First-principles data

C₂₈H₁₂F₄N₄O₂S₂ (space group P1̄) | r²SCAN+rVV10 | bulk modulus 14 GPa
Mg₂BaSb₂ (space group Fddd) | PBEsol | bulk modulus 38 GPa
Au₃GeP₇ (space group P2₁/m) | r2SCAN | bulk modulus 97 GPa
FeO (iron(II) oxide) (space group C2/c) | r²SCAN+U | bulk modulus 165 GPa [measured: FeO (wustite, Fm-3m): bulk modulus 153 GPa (isothermal)]
PdIr2F9 (space group P-1) | r2SCAN | bulk modulus 51 GPa
Au₂CaSrBa (space group C2/m) | r2SCAN | bulk modulus 28 GPa
Au₂CaO₄ (space group I4₁/a) | r2SCAN | bulk modulus 114 GPa
Nb2CAs MAX phase (space group P63/mmc) | r2SCAN | bulk modulus 216 GPa [measured: bulk modulus 224 GPa (295 K, synchrotron X-ray diffraction in a diamond anvil cell to 41 GPa)]
NbTa₂HfC₄ (space group P2/m) | r2SCAN | bulk modulus 309 GPa
Ni₂Te (space group P4/nmm) | r2SCAN | bulk modulus 129 GPa
SnAu₃Sr₄ (space group Pmm2) | PET-OMat-S (machine-learned potential) | bulk modulus 33 GPa
AuCu3-type In₃Y | r²SCAN+rVV10 | bulk modulus 64 GPa
Li (lithium metal) (space group I4/mmm) | r2SCAN | bulk modulus 13 GPa [measured: Li (bcc, Im-3m): bulk modulus 11.6 GPa (298 K)]
Ir₂La₂Te (space group P6₃/mmc) | r²SCAN+rVV10 | bulk modulus 96 GPa
SmCrO3 (space group Pnma) | r²SCAN+U | bulk modulus 201 GPa
AlB2-type manganese diboride (space group P6/mmm) | r2SCAN (remark: not the ground state; doubtful) | bulk modulus 157 GPa [measured: bulk modulus 169.9 GPa (powder, X-ray diffraction in a diamond anvil cell)]
Cd₂Ni₆CN (space group P4/mmm) | r2SCAN | bulk modulus 203 GPa
L-antimony(III) oxyfluoride (space group Pnma) | r²SCAN+rVV10 | bulk modulus 34 GPa
AgC₃O₅N₅ (space group P2₁/c) | r2SCAN | bulk modulus 12 GPa
Cd₂Ba₂O₂SeTe (space group P3m1) | SevenNet-0 (machine-learned potential) | bulk modulus 47 GPa
Sn₂Al₄FeSc₂ (space group I4/mmm) | r2SCAN | bulk modulus 90 GPa
Ti₃Bi₂La₂O₁₂ (space group Pc) | r2SCAN | bulk modulus 101 GPa
HgCu₂SiS₃Se (space group Cm) | MACE-MPA-0 (machine-learned potential) | bulk modulus 65 GPa
In₂CuAsS₂ (space group I4̄m2) | r²SCAN+rVV10 | bulk modulus 70 GPa